Task: estimate the r2SCAN result for Ru₂SiZn (Fm3̄m).
Answer: imaginary part of the interband dielectric function at 3 eV 16 and imaginary part of the interband dielectric function at 5 eV 8.2

Q: What does HSE06 give for AgCl₁₂Cs₄Mn₂Tl (Cmmm)?
A: The density ρ is 3.79 g/cm³ and the decomposition energy (negative if stable) is 62 meV per atom.

Q: What does GW (G0W0@r2SCAN) give for RbHoS2 (R-3m) (remark: 4f levels left out)?
A: The computed bandgap is 4.0 eV.

Task: estimate the HSE06 result for Sn on Sb's site in BaSb2Se4 (P21/c) (site 4e at 0.4 0.03 0.59).
Answer: transition level (+/−) above E_v 0.56 eV and transition level (+/−) below E_c 1.09 eV

Task: estimate the r2SCAN result for GaH₄K (Pnma).
Answer: 3p orbital population per K atom (occupied states) 6.0, mean energy of the filled potassium 3p states measured from the valence band edge -11.77 eV, 4s orbital population per Ga atom (occupied states) 0.9, mean energy of the filled gallium 4s states measured from the valence band edge -5.35 eV, 4p orbital population per Ga atom (occupied states) 2.2 and mean energy of the filled gallium 4p states measured from the valence band edge -0.83 eV

Task: estimate the r2SCAN+U result for O₂₄P₆SnW₃ (P1).
Answer: B/G 1.43, speed of longitudinal sound waves 5.02 km/s, v_t 3.02 km/s, mean sound speed 3.34 km/s, θ_Debye 413 K and glass limit of κ_lat 1.1 W/mK

Q: What does r2SCAN give for Mn3NbZn8 (P3m1)?
A: The magnetic moment per atom is 0.8 Bohr magnetons per atom.

Q: What does r2SCAN+U give for Rb3KFe2O8 (P-3m1)?
A: The atomic volume is 18 Å3/atom.

Task: estimate the r2SCAN+rVV10 result for the interface between Pd(111) and SnO2-terminated BaSnO₃(001) (remark: this method failed a lab check: a work of adhesion's change between two substrates).
Answer: ideal work of separation 1.85 J/m2, work of adhesion W_ad (at most 2γ_metal) 1.85 J/m2 and θ_c 91.1 degrees

Task: estimate the r2SCAN with HSE06 band edges result for Hᵢ in O₄VY (Cmcm) (under the most favorable growth conditions for the defect).
Answer: energy of defect formation with the Fermi level at the gap centre -0.03 eV

Q: What does r2SCAN give for Ag₄Al₇Ba₃ (C2/m)?
A: The distance between nearest aluminum atoms is 2.62 Å, the distance between the nearest silver and aluminum atoms is 2.65 Å, the distance between the nearest barium and aluminum atoms is 3.38 Å and the distance between the nearest barium and silver atoms is 3.39 Å.

Q: What does r2SCAN+rVV10 give for HgZnTe2 (Cm)?
A: The distance between the nearest zinc and tellurium atoms is 2.63 Å and the distance between the nearest mercury and tellurium atoms is 2.81 Å.

Task: estimate the r2SCAN + SOC result for ClNTl (Immm).
Answer: spin splitting ΔE_VB 0.00 meV, k-linear spin-splitting coefficient of the valence band 0.00 eV Å, spin splitting of the conduction band 0.00 meV and conduction band spin splitting parameter α_c 0.00 eV Å

Task: estimate the MACE-MPA-0 (machine-learned potential) result for AuNTaZr₂ (P4/mmm).
Answer: minimum optical phonon frequency ω_min at the Γ point (imaginary modes negative) 68.37 1/cm

Q: What does PET-OMat-S+D3(BJ) (machine-learned potential) give for HfS₆Zr₂ (C2/m)?
A: The VRH shear modulus G is 35.62 GPa, the polycrystalline Young's modulus (Hill) is 89.01 GPa, the max. Γ phonon freq. (computed cell) is 407.9 1/cm, the mixing energy relative to ZrS₂ and HfS₂ in the C2/m structure is 0.287 meV per atom, the Poisson's ratio from the Hill-averaged bulk and shear moduli is 0.249 and the longitudinal acoustic velocity (polycrystalline average) is 4.775 km/s.

Q: What does SevenNet-l3i5 (machine-learned potential) give for D019 Ni₃Sn (-0.8% isotropic strain within the (101̄0) plane)?
A: The atomic volume is 13 Å3/atom.
As measured, unstrained Ni3Sn (P63/mmc) has a volume of 12.89 Å³/atom (diffraction).

Task: estimate the r2SCAN result for HfRhSi2 (Pnma).
Answer: density of states at the Fermi level 0.41 per eV per atom

Q: What does r2SCAN give for ScCo4Sn6 (I-42m)?
A: The average Bader volume per Sc atom is 12.8 Å3, the average Bader volume per Co atom is 14.3 Å3 and the average Bader volume per Sn atom is 22.0 Å3.

Task: estimate the r2SCAN result for SiSn (P6₃mc) (remark: without LO-TO splitting).
Answer: highest optical phonon frequency at Γ 353 1/cm

Task: estimate the r2SCAN result for Ag₁₄GeMg (Amm2).
Answer: magnitude of C_Q(Ge) 23.9 MHz and maximum germanium nuclear quadrupole resonance (NQR) frequency 3.97 MHz

Q: What does r2SCAN give for BaMgPt (P4/nmm)?
A: The imaginary part of the interband dielectric function at 3 eV is 12 and the imaginary part of the interband dielectric function at 5 eV is 3.4.

Task: estimate the r2SCAN on a learned potential's paths result for Liᵢ diffusion in β-Li₃O₄Ta (C2/c) (ion charge: 1, path: the easiest that leads in all three directions).
Answer: migration barrier E_m for 3D percolation 0.52 eV

Task: estimate the r2SCAN+rVV10 result for Ta4Ni3S16 (C2/m).
Answer: shortest interlayer contact 3.33 Å

Task: estimate the r2SCAN+rVV10 result for LiTlTeSe3 (Cmcm).
Answer: 4p orbital population per Se atom (occupied states) 4.6 and centroid of the occupied Se 4p PDOS (E_F = 0) -2.12 eV

Q: What does r2SCAN+rVV10 give for a film of Bi(0001) on CaMg₂As₂(0001)?
A: The minimum interfacial distance is 3.06 Å and the dipole-induced potential shift at the interface is 0.09 eV.

Task: estimate the r2SCAN result for CoSSn (Pmn2₁) (remark: has imaginary modes; without LO-TO splitting).
Answer: highest optical phonon frequency at Γ 368 1/cm

Q: What does r2SCAN give for Ca₂Pd₃Sb (R3̄m)?
A: The unscreened intraband plasma energy is 4.68 eV, the lowest principal unscreened plasma frequency is 3.89 eV, the position of the lowest plasmon resonance is 10.01 eV, the negative of the ratio of the real to the imaginary part of the permittivity at 633 nm is 0.46, the solar-weighted absorptance of an optically thick sample is 37 % and the T_vis of a 10 nm film is 39 %.

Task: estimate the r2SCAN+rVV10 shifted to the HSE06 gap result for Rb3YAc2S6 (C2/m).
Answer: static refractive index n(0) 2.08, ion-clamped dielectric constant 4.33, n at 589 nm 2.17, birefringence in the long-wavelength limit 0.083, 589 nm birefringence 0.102 and Abbe number V_d 17

Task: estimate the r2SCAN result for NbSn₂ (Fddd).
Answer: superconducting gap Δ 1.2 meV, relative spread of the superconducting gap 88 %, London length λ_L 93 nm, coherence length in the superconducting state 32 nm, renormalized Sommerfeld coefficient γ_0(1 + λ_ep) 8.8 mJ/(K² mol of formula units) and total density of states at E_F (spin up + spin down) 0.52 per eV per atom

Task: estimate the r2SCAN+rVV10 with HSE06 band edges result for Hᵢ in MoS₄Se₂W₂ (P6̄m2) (under the most favorable growth conditions for the defect).
Answer: energy of defect formation with the Fermi level at the gap centre 1.46 eV

Task: estimate the r2SCAN with HSE06's shift result for amorphous 66.7TiO₂·24GeO₂·9.3Nb₂O₅ (remark: a learned potential made the glass).
Answer: computed Tauc band gap 4.186 eV and refractive index n at λ = 633 nm 2.189

Q: What does PET-MAD-S 1.6 (machine-learned potential) give for CdMg₃S₂Te₂ (Pm) (remark: without LO-TO splitting)?
A: The highest optical phonon frequency at Γ is 347 1/cm.